Simulation summary

According to r²SCAN, Mg2BaSe2S [Cmc21, #36] has a static εr of 9.

According to PBE, a neutral vacant As site (next to 3 Al and 1 In) in AlGaInAs3 [P3m1, #156] (24-atom host supercell, chemical potentials taken from the elemental phases) (remark: doubtful: it includes the strain energy of another functional's geometry) has a formation energy of 3.0 eV.

According to r²SCAN, cesium silver antimony chloride double perovskite [Fm-3m, #225] ((111)-plane biaxial strain: +3.6%) has a mh* (harmonic average over directions) of 0.439 m₀, a strain energy per atom of 8.659 meV per atom and a mean in-plane stress σ∥ (positive = tensile) of 1.301 GPa.

According to HSE06, TlKSe2 [R-3m, #166] has a calculated band gap of 0.9 eV.

At the r2SCAN+SOC level, GaB2N2P [P3m1] (on the lattice of AlB2N2P) shows a calculated min. direct gap of 1.518 eV.

According to PET-OMat-S (machine-learned potential), In2ScYN4 [I-4m2, #119] has an isotropic shear modulus μ (Hill approximation) of 92.52 GPa, an aggregate Young's modulus Y (VRH) of 232.8 GPa, an elastic stiffness coefficient c11 of 251.5 GPa, an elastic stiffness coefficient c12 of 93.51 GPa, an elastic stiffness coefficient c13 of 120.8 GPa and an elastic stiffness coefficient c33 of 276.5 GPa.

According to PBE, BeMgSe2 [P63mc, #186] has a lowest optical-branch frequency at the BZ center (negative for an imaginary mode) of 40.25 cm-1 and a mean high-frequency relative permittivity of 5.401.

According to PBEsol, AlGaSc2S6 [R3, #146] has a lattice parameter along the a axis of 6.291 Å and a unit-cell parameter c of 16.77 Å.

Measurements on Pd2CaAs2 (I4/mmm) find a = 4.282, c = 10.088 Å (ThCr2Si2-type, collapsed tetragonal, powder XRD). At the PBEsol level, Pd2CaAs2 [I4/mmm, #139] shows a ρ of 7.199 g/cm^3, a ⟨dNN⟩ of 2.639 Å, a lattice parameter along the a axis of 4.282 Å, a unit-cell parameter c of 10.14 Å and a mean distance d_avg of the 4 nearest atoms from the Pd site of 2.507 Å.

According to PBEsol, ScSbO4 [I41/amd, #141] has a static εr of 22.

According to HSE06, KICl2 [P4/mmm] has a calculated smallest direct gap of 2.18 eV.

At the r²SCAN level, HfTi3Os4 [Im-3m] shows a ρ(300 K) of 5 uOhm cm.

At the r²SCAN level, InZnTi4C2 [P-6m2, #187] shows a ρ of 5.68 g/cm^3, an energy relative to competing phases of 33 meV per atom and a density of states at the Fermi level of 0.49 per eV per atom.

According to r2SCAN+rVV10, Cd3CuCsS4 [P3m1, #156] has a calculated band gap of 0.1 eV.

According to PBE, In2Nb2Ti5B10 [P3m1, #156] (without spin polarization) has a mean atomic volume of 11 Å3/atom.

According to PBEsol, AlZn [P4/nmm, #129] has a lowest principal resistivity ρ_min at 300 K (phonon scattering only) of 3.58 uOhm cm, a maximum-to-minimum directional resistivity ratio of 1.51, a ρph(77 K) from Ziman's resistivity formula of 0.60 uOhm cm, a temperature coefficient of the phonon-limited resistivity at 300 K of 0.369 % per K, a τ_Drude(300 K) of 11.4 fs and an unscreened plasma energy ħω_p calculated with the PBEsol functional of 10.31 eV.